Values from experiment

By experiment, one obtains for CdS (cF8, F-43m, Z = 4) a cell volume V of 198.2 Å³.

Measurements on Cr2B (Fddd, Z = 16, powder, X-ray diffraction) yield a cell volume V of 463.8 Å³.

By experiment, one obtains for AgAuF4 (I4/mcm, 24 atoms per cell, synchrotron powder XRD) a cell volume V of 362.8 Å³.

Measurements on EuAsO4 (I41/amd, Z = 4, 295 K, diffraction) yield a cell volume V of 327 Å³.